Calculated properties

monoclinic Hf2Cr3Fe (space group C2/m); r2SCAN meta-GGA; mean field temperature: 1380 K; Curie Weiss temperature: -1480 K
rhombohedral Ba3Rh2IrO9 (space group R-3m); r2SCAN meta-GGA; mean field temperature: 57 K; Curie Weiss temperature: 57 K; magnon bandwidth: 190 meV
tetragonal FrMnAs (space group P4/nmm); r2SCAN meta-GGA; mean field temperature: 996 K; Curie Weiss temperature: -1710 K; magnon bandwidth: 112 meV; slowest magnon speed: 9.3 km/s
triclinic C7H11MnN5O7 (space group P-1); r2SCAN+rVV10; mean field temperature: 26 K; Curie Weiss temperature: -26 K
MnInF3 (space group Ama2); r2SCAN+U; mean field temperature: 28 K; Curie Weiss temperature: -27 K; magnon bandwidth: 3.0 meV
tetragonal Cr2AlB2 (space group P4/mbm); r2SCAN meta-GGA (remark: The state that began with all its spins parallel has moments of quite other sizes, and lies 4.0 meV per spin above this order in r2SCAN, which is far less than in the model. So its spins don't follow the model, and none of these values can be relied on); mean field temperature: 77 K; magnon bandwidth: 158 meV
monoclinic NiPd2O2(SeO4) (space group C2/c); r2SCAN+U; mean field temperature: 21 K; Curie Weiss temperature: -20 K
HfIrGa (space group P-62m); r2SCAN meta-GGA; mean field temperature: 76 K; Curie Weiss temperature: 76 K; magnon bandwidth: 301 meV
ScNi2Si3 (space group I4/mmm); r2SCAN meta-GGA; mean field temperature: 218 K; Curie Weiss temperature: 218 K; magnon bandwidth: 497 meV
hexagonal AgCrS2 (space group P63/mmc); r2SCAN meta-GGA; mean field temperature: 121 K; Curie Weiss temperature: 92 K; magnon bandwidth: 36 meV; fastest magnon speed: 2.8 km/s; vs experiment: AgCrS2 (R3m): Curie-Weiss temperature = -55 K